DFT results

r2SCAN gives Ba2CuO4 (barium copper oxide) (I4/mmm) (remark: without LO-TO splitting) a top zone-centre optical mode of 468 cm-1.
r²SCAN+rVV10 predicts that AsO2 (P-1) (remark: without LO-TO splitting) has a top zone-centre optical mode of 857 cm-1.
r²SCAN+U predicts that FeCrF6 (iron chromium fluoride) (R-3) (remark: without LO-TO splitting) has a top zone-centre optical mode of 631 cm-1.
r²SCAN+D3(BJ) gives C29H23OP (Cc) (at 0.5 GPa) (remark: without LO-TO splitting) a top zone-centre optical mode of 3220 cm-1.
r2SCAN predicts that ordered Ga0.4Al0.6N (R3m) (remark: without LO-TO splitting) has a top zone-centre optical mode of 851 cm-1.
In experiments on unstrained ZnSe (zinc blende, F-43m), the highest zone-centre phonon is 205 cm⁻¹ (powder, 300 K, Raman scattering). PBEsol+U predicts that 2H-ZnSe (uniaxial strain ∥ [11-20]: +1%) (remark: without LO-TO splitting) has a top zone-centre optical mode of 214 cm-1.
PBEsol gives YPt intermetallic (Cmcm) (remark: without LO-TO splitting) a top zone-centre optical mode of 174 cm-1.
r²SCAN+U predicts that Cs7Ni4F15 (cesium nickel fluoride) (P21/c) (remark: without LO-TO splitting) has a top zone-centre optical mode of 469 cm-1.